HSE06+D3 gives CO2 (Pbcn) a c of 5.949 Å, a crystallographic density Dx of 1.574 g/cm3, an average nearest-neighbor distance of 1.162 Å, a shortest O nearest-neighbour distance of 1.162 Å and a maximum distance from O to its first-shell neighbors of 1.162 Å. Measurements on CO2 (solid, Pa-3) find a density of 1.6 g/cm³.
r²SCAN predicts that InAl2PSb2 (Cm) has a c of 10.61 Å, a crystallographic density Dx of 4.368 g/cm3, an average nearest-neighbor distance of 2.599 Å and a mean separation ⟨d⟩ between phosphorus and its 4 closest neighbors of 2.554 Å.
GGA-PBEsol predicts that YFe2Ge2 (I4/mmm) (under biaxial strain of +0.75% in the (001) plane) (remark: doubtful) has a c of 9.815 Å. When unstrained YFe2Ge2 (I4/mmm) is measured, a = 3.966, c = 10.43 Å (polycrystal, powder X-ray diffraction).
HSE gives Ba2LaNbO6 (I4/m) (-1.6% uniaxial strain along [100]) a c of 8.754 Å, a crystallographic density Dx of 6.277 g/cm3, an average nearest-neighbor distance of 2.180 Å, a shortest La nearest-neighbour distance of 2.375 Å, a maximum distance from La to its first-shell neighbors of 2.378 Å and an average transverse strain of 0.504 %.